molybdenum digermanide [Pnma] / r²SCAN / mean phonon frequency 202 cm^-1 / Debye temp. (from avg. phonon frequency) 388 K / largest gap in the phonon spectrum 0 cm^-1 / phonon zero-point energy EZP 37.6 meV per atom / constant-volume specific heat capacity at 298 K 0.285 kJ/(kg K)
AlGaMg2 [P4/mmm] / r²SCAN / imaginary part of the dielectric constant due to interband transitions at 3 eV 9.2 / imaginary part of the dielectric constant due to interband transitions at 5 eV 1.6
Ag2Au [Immm] / r²SCAN / modulus of rigidity 29.8 GPa / Young modulus 82.6 GPa / transverse contraction ratio 0.38 / ρ_calc 13.2 g cm⁻³ / bulk modulus 119 GPa / A^U 1.2
β-nickel monoaluminide, In_Ni center, 1/16 substitution / GGA-PBEsol (remark: doubtful) / substitutional energy 3.02 eV
UCoO4 [Imma] / r²SCAN+U / atomic volume 12.3 Å³/atom [experimental value: volume 12.23 Å³/atom (diffraction)]
Ga2In5As2Sb5 [R3m] / r²SCAN+SOC / N(E) within ~0.4 eV of EF 0.038 states/eV per atom
Cu3La2Si [Fmmm] / r²SCAN / N(EF) 0.65 per eV per atom
KAcTiO4 [P4/nmm] / r²SCAN / electron density-of-states effective mass 2.4 m0 / 300 K effective density of conduction-band states NC 9.2e+19 cm^-3 / CB1–CB2 separation 0.00 eV / effective mass of holes 7.5 m0 / valence-band density-of-states effective mass 16 m0 / effective density of states in the valence band at room temperature 1.6e+21 cm^-3
GaRhIrTi [I-4m2] / GGA-PBEsol / bulk modulus K 238 GPa
zinc blende cadmium telluride, Cd_Te center / HSE / emission FWHM at room temperature for hole capture in charge state +1 0.39 eV
PtRh2Mo [Amm2] / r²SCAN / imaginary part of the dielectric constant due to interband transitions at 0.5 eV 110 / imaginary part of the dielectric constant due to interband transitions at 0.75 eV 62 / imaginary part of the dielectric constant due to interband transitions at 1 eV 53 / imaginary part of the dielectric constant due to interband transitions at 1.25 eV 48 / imaginary part of the dielectric constant due to interband transitions at 1.5 eV 48 / imaginary part of the dielectric constant due to interband transitions at 2 eV 49
Ag2BaSiSe3S [P1] / r²SCAN+rVV10 and r²SCAN (remark: signs depend on the cell's orientation) / e21 -0.07 C m⁻² / e22 0.16 C m⁻² / e23 0.02 C m⁻² / e24 -0.04 C m⁻² / e25 -0.02 C m⁻² / e26 0.03 C m⁻²